Computed values

Cu2 La1 Ni3 [P6/mmm, #191] by r2SCAN -> bulk modulus 136 GPa
chalcopyrite CuBS2, cadmium replacing boron, on 1 of 10 sublattice sites by HLE17 -> calculated widest gap near the Fermi level 2.872 eV, calculated gap between filled and empty levels 0.000 eV [experimental value: undoped CuBS2 (I-42d): band gap 3.61 eV (powder, UV-Vis diffuse reflectance)]
Na2MnU2(C2O4)6·4H2O [P-1, #2] by r²SCAN+U -> bulk over shear modulus 2.33, longitudinal sound speed 4.55 km/s, transverse sound speed 2.37 km/s, mean sound speed 2.66 km/s, Debye temperature 354 K, minimum lattice thermal conductivity 1.0 W/(m K)
P1 Sn1 Y2 [R-3m, #166] by r²SCAN+rVV10 -> resistivity times mean free path along worst axis 48.6 ×10⁻¹⁶ Ω m²